Q: What does HSE06 hybrid DFT give for V2HfTaN4 (Pmm2)?
A: The ΔHf is -1.2 eV/atom.

Task: estimate the DFT-LDA result for SrCu2AsSb (P4/nmm) (remark: doubtful: it includes the strain energy of another functional's geometry).
Answer: ΔHf -0.5 eV/atom

Q: What does r2SCAN meta-GGA give for ScCaAs (P4/nmm)?
A: The ΔHf is -1.1 eV/atom.

Q: What does r2SCAN+SOC give for AuYSi (P-6m2)?
A: The ΔHf is -1.0 eV/atom.

Task: estimate the r2SCAN meta-GGA result for ScSiO3 (P2_1/c).
Answer: ΔHf -3.2 eV/atom

Q: What does r2SCAN meta-GGA give for MnFe6Si (Cmmm)?
A: The ΔHf is -0.1 eV/atom.

Task: estimate the DFT-LDA result for RhBaRbF6 (F-43m).
Answer: ΔHf -3.0 eV/atom

Q: What does r2SCAN meta-GGA give for PuSr3Na2O6 (C2/m)?
A: The ΔHf is -2.8 eV/atom.

Task: estimate the r2SCAN meta-GGA result for Ga2Dy3 (I4/mcm).
Answer: ΔHf -0.6 eV/atom

Task: estimate the GGA-PBEsol result for AlPtCo5W (Amm2).
Answer: ΔHf -0.2 eV/atom

Q: What does r2SCAN meta-GGA give for Ca3Rh6P5 (Pmmn)?
A: The ΔHf is -1.0 eV/atom.

Q: What does AM05 give for Sc3SiC (Pm-3m)?
A: The ΔHf is -0.7 eV/atom.

Task: estimate the r2SCAN meta-GGA result for Ta3NaO8 (Ibam).
Answer: ΔHf -3.0 eV/atom

Task: estimate the r2SCAN+rVV10 result for Rh3Te8 (R-3).
Answer: ΔHf -0.4 eV/atom

Q: What does GGA-PBE give for AlB2-type NbB2 (P6/mmm)?
A: The ΔHf is -0.7 eV/atom.
In experiments on NbB2 (P6/mmm), the formation enthalpy is -59 kcal/mol (298 K).

Task: estimate the GGA-PBEsol result for InSr5 (R32).
Answer: ΔHf 0.0 eV/atom

Task: estimate the r2SCAN meta-GGA result for MgZn3S3Se (R3m).
Answer: ΔHf -1.1 eV/atom

Task: estimate the DFT-LDA result for BaPtP6 (C2/m) (remark: doubtful: it includes the strain energy of another functional's geometry).
Answer: ΔHf -0.5 eV/atom

Q: What does vdW-DF-cx give for GaLaTe2 (Pmn2_1) (remark: doubtful: it includes the strain energy of another functional's geometry)?
A: The ΔHf is -1.1 eV/atom.

Q: What does r2SCAN meta-GGA give for In3Ag2CuLa3 (P-62m)?
A: The ΔHf is -0.5 eV/atom.

Q: What does r2SCAN meta-GGA give for IrBa2O4 (I4/mmm)?
A: The ΔHf is -2.1 eV/atom.

Q: What does optB86b-vdW give for beta-PbO2 (P4_2/mnm)?
A: The ΔHf is -0.9 eV/atom.
As measured, it has a formation enthalpy of -276.6 kJ/mol (β, tetragonal, 298 K).

Task: estimate the MACE-MPA-0 (machine-learned potential) result for LaSb2 (P4/nmm).
Answer: ΔHf -0.8 eV/atom
Experimentally, LaSb2 (Cmce) has a formation enthalpy of -276 kJ/mol (300 K, direct-reaction isoperibol calorimetry).

Task: estimate the r2SCAN meta-GGA result for InZnZr2 (Pmmm).
Answer: ΔHf -0.3 eV/atom

Task: estimate the r2SCAN meta-GGA result for AgMnSnSe4 (Imma) (remark: doubtful).
Answer: ΔHf -0.5 eV/atom

Q: What does MACE-MPA-0 (machine-learned potential) give for Ni7Ge (Fm-3m)?
A: The ΔHf is -0.1 eV/atom.

Q: What does r2SCAN+U+rVV10 give for VCaO2 (R-3m)?
A: The ΔHf is -2.7 eV/atom.

Task: estimate the HSE06 hybrid DFT result for CrCu2S4 (I-42m) (remark: doubtful: it includes the strain energy of another functional's geometry).
Answer: ΔHf -0.3 eV/atom

Task: estimate the r2SCAN meta-GGA result for Sr2TlSbO6 (P2_1/c).
Answer: ΔHf -2.1 eV/atom

Task: estimate the r2SCAN meta-GGA result for Zn2GeAs3 (Cc).
Answer: ΔHf -0.2 eV/atom

Task: estimate the DFT-LDA result for MnV2 (I4/mmm).
Answer: ΔHf -0.3 eV/atom

Q: What does r2SCAN meta-GGA give for SrVRuAs2 (I-4m2)?
A: The ΔHf is -0.8 eV/atom.